intermetallic Nb3Ru2Al (space group P4/mmm, No. 123) by GGA-PBE -> calculated band gap 0.00 eV
barium aluminum silicide BaAl3Si3 (space group Pm-3n, No. 223) by r²SCAN -> volume 24.4 Å³/atom
diplatinum silicide (space group I4/mmm, No. 139), (001)-plane biaxial strain: -3% by revPBE -> volume 15.6 Å³/atom; vs experiment: unstrained Pt2Si (I4/mmm): volume 15.49 Å³/atom (diffraction)
Fe2OCl4 (space group C2/m) by r²SCAN+U+rVV10 -> volume 27.9 Å³/atom
ordered Hf0.5Zr0.5O2 (space group I4_1/a, No. 88), +1.6% uniaxial deformation along [001], cell otherwise fixed by GGA-PBE -> mean electron effective mass 0.90 m_e
BaYCo2O5 (space group P4mm) by r²SCAN+U -> density 6.17 g/cm³, energy above competing phases 21 meV/atom, states at Fermi level 0.09 per eV per atom
1T-NiLi2O2 by derived from harmonic phonons (r²SCAN, with PBE+U's Born charges) -> harmonic heat capacity per volume at 298 K by r2SCAN 3.62 MJ/(m³·K)
Au4I5Br (space group P1) by r²SCAN+rVV10 -> net magnetic moment 0.00 μB/atom
gamma-germanium nitride (space group Fd-3m, No. 227) by HSE -> calculated least direct gap 3.49 eV
intermetallic In4Sn (space group R3m, No. 160) by r²SCAN -> volume 26.7 Å³/atom
bismuth scandium oxide BiScO4 (space group Cmmm, No. 65) by r²SCAN -> Debye mean of the sound speeds 3.69 km/s, highest sound speed in any direction 7.59 km/s, lowest sound speed in any direction 2.10 km/s, acoustic impedance of a polycrystal 43.1 MRayl, least lattice thermal conductivity at 300 K by Cahill's model 1.12 W/(m K)
sodium cadmium oxide Na2CdO2 (space group Pna2_1, No. 33) by an optimally tuned hybrid (PBE-based, with a spin-orbit correction) -> calculated excess of the least direct gap over the band gap, by the optimally tuned hybrid 0.00 eV
lithium gallium phosphide Li3GaP2 (space group P-4m2, No. 115) by r²SCAN+rVV10 -> density 2.66 g/cm³, cohesive energy 3.21 eV/atom; vs experiment: Li3GaP2 (fluorite type): density 2.48 g/cm³
yttrium zinc germanide YZnGe (space group P-6m2, No. 187) by r²SCAN -> density 6.20 g/cm³, energy above competing phases 27 meV/atom, states at Fermi level 0.38 per eV per atom
ordered Cs0.5Rb0.5Cl (space group Fm-3m, No. 225) by r²SCAN+rVV10 -> volume 31.9 Å³/atom
MgHgS2 (space group P-4m2), +2% biaxial strain in the (001) plane, other dimensions held by GGA-PBE -> hole mass (harmonic mean over directions) 0.347 m_e, energy relative to the unstrained cell 6.674 meV/atom, mean in-plane stress, positive in tension 2.119 GPa